Computed values

Crystal & Symmetry & System & Functional & Remark & Calculated optical (excitonic) gap [eV] & experiment \\
\hline
Tl2BiP2S7 & C2/c & on the r2SCAN+rVV10 structure & G0W0 and the Bethe-Salpeter equation, for the lowest exciton, which may be dark or indirect & estimated for the indirect exciton, with the direct one at 2.98 eV & 2.89 & - \\
chalcopyrite CdSiAs2 & I-42d, #122 & structure from r2SCAN relaxation & G0W0 and the Wannier-Mott model, for the lowest exciton, which may be dark or indirect & with the binding by the Wannier–Mott model & 1.48 & band gap = 1.55 eV \\